r2SCAN meta-GGA run on Ca3Mg4Pt4 (Immm) finished: Drude plasma energy ħΩ_p = 3.66 eV, √⟨v_F²⟩ = 5.76 ×10⁵ m/s, interconnect figure of merit ρλ = 22.9 ×10⁻¹⁶ Ω m², smallest principal plasma frequency = 2.94 eV, maximum plasma frequency = 4.35 eV, ρλ product along the best axis = 16.5 ×10⁻¹⁶ Ω m²
r2SCAN+rVV10 run on P-3m1 La2O2Se(0001) on Pnma GeS(001) finished: work of separation W_sep = 0.57 J/m^2, closest atomic contact across the interface = 1.86 Å, dipole potential step across the interface = -1.50 eV
LAK run on NiAs-type magnesium selenide, (0001) plane strained biaxially by +3% finished: cell volume per atom = 22 A^3/atom
HSE06 hybrid DFT run on C13H12ClNO2 (P-1) finished: calculated Eg (direct) = 3.79 eV, calculated SOC-corrected band gap = 3.78 eV
r2SCAN meta-GGA run on AlCu₆Li (P6̄m2, No. 187) finished: maximum ρλ over the transport axes = 12.3 ×10⁻¹⁶ Ω m²
r2SCAN meta-GGA run on In₃Ti₉C₂ (P3̄m1, No. 164) finished: cell volume per atom = 16 A^3/atom
r2SCAN+rVV10 run on Er₃PrLi₄Te₈ (R3̄m, No. 166) (remark: 4f levels left out) finished: E_hull = 9 meV atom⁻¹, theoretical density = 6.15 g/cm3, SOC-corrected formation energy = -1.494 eV per atom
HSE06 + spin-orbit coupling run on Ti₇Ca₂O₁₆ (R3̄, No. 148), electrons as charge carriers (remark: The electrons are so heavy that they may hop rather than move in bands, which the calculation assumes) finished: thermoelectric power (TEP) at 600 K with doping of 1e+18 per cubic centimetre = -855 μV/K, thermoelectric power (TEP) at 600 K with doping of 1e+19 per cubic centimetre = -657 μV/K, thermoelectric power (TEP) at 600 K with doping of 1e+20 per cubic centimetre = -458 μV/K, thermoelectric power (TEP) at 600 K with doping of 1e+21 per cubic centimetre = -259 μV/K
HSE06 + spin-orbit coupling run on Na₂KBN₂ (I4/mmm, No. 139), electrons as charge carriers finished: thermoelectric power (TEP) at 600 K with doping of 1e+18 per cubic centimetre = -479 μV/K, thermoelectric power (TEP) at 600 K with doping of 1e+19 per cubic centimetre = -284 μV/K, thermoelectric power (TEP) at 600 K with doping of 1e+20 per cubic centimetre = -114 μV/K
HSE12 run on dysprosium disilicate (Dy₂Si₂O₇) (C2/m, No. 12) finished: cell volume per atom = 13 A^3/atom [expt.: Dy2Si2O7 (P-1): volume = 12.03 Å³/atom (293 K, diffraction)]
r2SCAN meta-GGA run on K3NpV2S6 (C2/m) finished: V-site Vzz = 2.45 ×10²¹ V/m², V-site field-gradient asymmetry parameter = 0.08, V NQCC (absolute value) = 3.08 MHz, highest V NQR frequency = 0.661 MHz
r2SCAN meta-GGA run on monoclinic BiSrO₃ finished: linear thermal expansion coefficient αa at 300 K = 15.4 ppm/°C, thermal expansion coefficient along the b axis at 300 K = 3.8 ppm/°C, axial thermal expansivity αc at 300 K = 16.9 ppm/°C
r2SCAN meta-GGA run on GaCuNiMn (F4̄3m, No. 216) finished: interband imaginary permittivity ε″ at 3 eV = 9.2, interband imaginary permittivity ε″ at 5 eV = 7.5
r2SCAN meta-GGA run on MoV₂B₄ (Immm, No. 71) finished: DOS at EF = 0.37 per eV per atom
r2SCAN meta-GGA run on Hf₂AgCuK₂S₆ (Amm2, No. 38) finished: formation energy = -1.4 eV per atom
r2SCAN meta-GGA run on GaNiCoSc (F4̄3m, No. 216) finished: 3d-projected local density of states at the Fermi level per eV per scandium atom = 0.39, 3d-projected local density of states at the Fermi level per eV per cobalt atom = 0.27, 3d-projected local density of states at the Fermi level per eV per nickel atom = 0.32, 4s-projected local density of states at the Fermi level per eV per gallium atom = 0.021, 4p-projected local density of states at the Fermi level per eV per gallium atom = 0.24
r2SCAN meta-GGA run on GaIr₂MgBa₂ (Ibam, No. 72) (remark: metallic, and in good metals electrons carry most of the heat) finished: Pugh's ratio B/G = 2.10, vl = 2.73 km s⁻¹, shear sound velocity = 1.47 km s⁻¹, average elastic wave velocity vm = 1.64 km s⁻¹, TD = 167 K, minimal lattice thermal conductivity (k_min) = 0.37 W/mK
r2SCAN meta-GGA run on Zr₃CBi (Cmcm, No. 63) finished: L* (CIELAB colour) = 72, CIELAB red-green coordinate a* = 4, color parameter b* = 4, C* = 6
r2SCAN meta-GGA run on CaCuAuP (P4/nmm) finished: mean Bader charge on calcium atoms = 1.44 e, mean Bader charge on copper atoms = 0.20 e, mean Bader charge on gold atoms = -0.44 e, mean Bader charge on phosphorus atoms = -1.19 e
r2SCAN+U run on VSiO₃ (C2/c, No. 15) finished: average frequency weighted by the V partial VDOS = 255 cm-1, average frequency weighted by the Si partial VDOS = 583 cm-1, average frequency weighted by the O partial VDOS = 524 cm-1
r2SCAN + spin-orbit coupling run on RhCdCuF₆ (P4₂nm, No. 102) finished: r²SCAN energy gap with spin-orbit interaction = 0.62 eV
r2SCAN+rVV10 run on NbAs(001) [I4₁md]/CdSnP₂(110) [I4̄2d] interface finished: closest atomic contact across the interface = 2.43 Å
r2SCAN meta-GGA run on Au2InBi (Pmmn) finished: Bi 6s electron count per atom (filled states) = 1.9, DOS-weighted average of E − EF over occupied Bi 6s states = -10.98 eV, Bi 6p electron count per atom (filled states) = 3.2, DOS-weighted average of E − EF over occupied Bi 6p states = -3.11 eV
r2SCAN + spin-orbit coupling run on FrK2CrO4 (I-42m) finished: orbital moment per Cr atom (M ∥ c) = -0.002 Bohr magnetons, orbital moment per Cr atom (M ∥ a) = -0.021 Bohr magnetons
r2SCAN+rVV10 with HSE06 band edges run on ZnO(112̄0) [P6₃mc]/TiO₂(101) [I4₁/amd] heterointerface, lattice match 2 finished: valence band offset ΔEv (positive if lower in TiO₂) = 1.33 eV, conduction band offset ΔEc (positive if lower in TiO₂) = 0.264 eV [expt.: the interface of TiO2 with ZnO: valence band offset = 0.57 eV (ZnO's edge is the higher, TiO2 is anatase), conduction band offset = 0.1 eV (ZnO's edge is the higher, nanostructure, ZnO nanosheets on rutile TiO2 nanowires, XPS and optical gaps)]
r2SCAN + spin-orbit coupling run on K2NiF4-type potassium tetrafluorozincate finished: spin-orbit-induced spin splitting in the valence band = 0.00 meV, valence-band spin-splitting constant = 0.00 eV Å, magnitude of the conduction-band spin splitting = 0.00 meV, conduction-band spin-splitting coefficient α = 0.00 eV Å
r2SCAN meta-GGA run on ScAu4Si2 (Cmmm) finished: rigidity modulus = 21.6 GPa, E-modulus = 61.3 GPa, Poisson's ratio = 0.42, theoretical density = 12 g/cm3, bulk modulus −V(∂P/∂V) = 123 GPa, universal elastic anisotropy (AU) = 1.6
r2SCAN+D3(BJ) run on SrAs₂O₆ (P6₃/mcm, No. 193) finished: cell volume per atom = 12 A^3/atom
r2SCAN meta-GGA run on Pt₂Pd₂Rh (C2/m, No. 12) finished: 11 component of the elastic stiffness tensor in Voigt notation = 325 GPa, 12 component of the elastic stiffness tensor in Voigt notation = 188 GPa, 13 component of the elastic stiffness tensor in Voigt notation = 146 GPa, 22 component of the elastic stiffness tensor in Voigt notation = 282 GPa, 23 component of the elastic stiffness tensor in Voigt notation = 194 GPa, 33 component of the elastic stiffness tensor in Voigt notation = 327 GPa
r2SCAN meta-GGA run on TaRhIrPt (Pmmm) finished: bulk modulus B = 309 GPa
PET-OMat-S (machine-learned potential) run on Ru2VO6 (P42/mnm) (remark: doubtful: it relaxed to a cell whose proportions differ from the given one's by over 8%) finished: cell volume per atom = 11 A^3/atom
r2SCAN meta-GGA run on Am₃CeO₈ (R3̄m, No. 166) finished: calculated band gap Eg = 0.0 eV